Calculated properties

## Tl3VCl7 [Cm]
HSE06 hybrid DFT results
calculated band gap: 1.27 eV

## orthorhombic Ga2Ca5As6 [Pbam], substitutional N on the As site, 4g position, fractional coordinates 0.16, 0.82, 0, growth environment where the defect forms most readily
r2SCAN with HSE06 band edges results
formation energy with Fermi level at valence band top (charge 0): 2.11 eV
formation energy with Fermi level at valence band top (charge -2): 3.61 eV

## In3AlAs3Sb [R3m]
vdW-DF2 results
shear modulus (Hill average): 20.30 GPa
Young's modulus (Hill average): 51.52 GPa
elastic constant C11: 65.84 GPa
elastic constant C12: 24.63 GPa
elastic constant C13: 19.77 GPa
elastic constant C33: 74.90 GPa

## tetragonal In2BaTe4 [P4/nbm]
r2SCAN+rVV10 results
field gradient Vzz (Ba): 2.48 ×10²¹ V/m²
field gradient's asymmetry (Ba): 0.00
quadrupole coupling size (Ba): 14.2 MHz
highest NQR line (Ba): 7.08 MHz
field gradient Vzz (Te): -36.6 ×10²¹ V/m²
field gradient's asymmetry (Te): 0.23

## trigonal Zn8MoTa3 [P3m1]
r2SCAN meta-GGA results
colour CIELAB (L*): 78
colour CIELAB (a*): 2
colour CIELAB (b*): 3
colour CIELAB (C*): 3

## Ca2Co2Ga [Immm]
r2SCAN meta-GGA results
nearest neighbours (Co–Co): 2.36 Å
nearest neighbours (Co–Ga): 2.48 Å
nearest neighbours (Ca–Co): 3.00 Å

## trigonal In5CuAg8 [P3m1], substitutional Zn on the Ag site (site 6 of 8), x_Zn = 3.12%
DFT (PBEsol) results
density of states within about 0.4 eV of the Fermi level: 0.322 states/eV per atom

## a-(HfO2)0.578(SiO2)0.299(Al2O3)0.07(ZrO2)0.053
r2SCAN with HSE06's shift results
remark: a learned potential made the glass
calculated Tauc gap: 5.755 eV
refractive index at 633 nm: 1.872

## Sc2Fe3Ge [P63/mmc]
r2SCAN with spin–orbit coupling results
orbital moments (spins along c, Sc): -0.003 μB
orbital moments (spins along a, Sc): -0.001 μB

## orthorhombic Al8Ru3Fe [Immm]
DFT-LDA results
density of states within about 0.4 eV of the Fermi level: 0.263 states/eV per atom
energy of mixing from RuAl2 and FeAl2 in the I4/mmm structure: 12.08 meV/atom

## Zr2CrMnCo2 [Cmcm]
PET-OMat-S (machine-learned potential) results
energy of formation: -0.24 eV per atom

## triclinic TiMg4N4(-221) surface [P-1], TiMg4N4 termination above TiMg4N4
r2SCAN meta-GGA results
calculated gap at face: 1.24 eV

## monoclinic FeLiF3 [P2_1/m]
r2SCAN+U results
electron mass (at 7° from a): 0.85 m_e
electron mass (along b): 0.92 m_e
electron mass (at 7° from the normal to the ab plane): 1.1 m_e

## triclinic C10H10O4S2 [P-1]
r2SCAN+rVV10 results
electrons per atom (filled shells, C 2p): 2.6
band centre from the valence band top (filled shells, C 2p): -5.91 eV
electrons per atom (filled shells, H 1s): 0.6
band centre from the valence band top (filled shells, H 1s): -6.96 eV
electrons per atom (filled shells, O 2p): 4.5
band centre from the valence band top (filled shells, O 2p): -5.49 eV

## tetragonal Cu2CaF11 [I4/mcm]
r2SCAN meta-GGA results
energy above hull: 132 meV/atom
cohesive energy: 3.13 eV/atom
density: 3.30 g/cm³

## orthorhombic ZrAg2SrF8 [Pmmm]
r2SCAN meta-GGA results
electrons per atom (filled shells, Ag 4d): 10
band centre from the valence band top (filled shells, Ag 4d): -0.67 eV
electrons per atom (filled shells, Zr 4d): 1.4
band centre from the valence band top (filled shells, Zr 4d): -5.70 eV
electrons per atom (filled shells, F 2p): 5.6
band centre from the valence band top (filled shells, F 2p): -4.13 eV

## tetragonal NiCoTiGe [I-4m2]
r2SCAN meta-GGA results
reflectance (450 nm): 50 %
reflectance (550 nm): 49 %
reflectance (633 nm): 51 %
reflectance (650 nm): 51 %

## Cr3Se4 [P-3m1]
HSE06 hybrid DFT results
calculated band gap: 0.00 eV

## keatite (SiO2) [P4_32_12]
PBE0 results
calculated least direct gap: 8.33 eV
density: 2.34 g/cm³
energy above competing phases: 10 meV/atom
experimental value: SiO2 (P42/mnm): optical gap = 8.75 eV (single crystal, 290 K, optical absorption threshold); SiO2 (amorphous, fused quartz fiber): density = 2.2 g/cm³

## triclinic C10H6N2O4 [P-1], missing N atom, chemical potentials from equilibrium with the compound's decomposition products, position 2i, (x, y, z) = (0.42, 0.03, 0.19)
r2SCAN+rVV10 with HSE06 band edges results
formation energy with Fermi level at valence band top (charge +1): 1.00 eV
formation energy with Fermi level at valence band top (charge 0): 1.11 eV
formation energy with Fermi level at valence band top (charge -1): 3.47 eV

## MgHgS2 [Pmc21]
r2SCAN meta-GGA results
field gradient Vzz (Mg): 0.22 ×10²¹ V/m²
field gradient's asymmetry (Mg): 0.97
quadrupole coupling size (Mg): 1.07 MHz
highest NQR line (Mg): 0.285 MHz

## triclinic AlInCu2SeS3(010) surface [P1]
r2SCAN meta-GGA results
surface energy: 0.48 J/m²

## monoclinic ordered PdSe0.5S1.5 [P2_1], -2.4% biaxial strain parallel to (001)
M06-SX results
calculated smallest direct gap: 2.258 eV

## Sr2Pd3ZnAs4 [P-4m2]
r2SCAN meta-GGA results
absorption of a small sphere in water (400 to 700 nm): 24 μm²/μm³
absorption of a small sphere in water (700 to 1350 nm): 7.8 μm²/μm³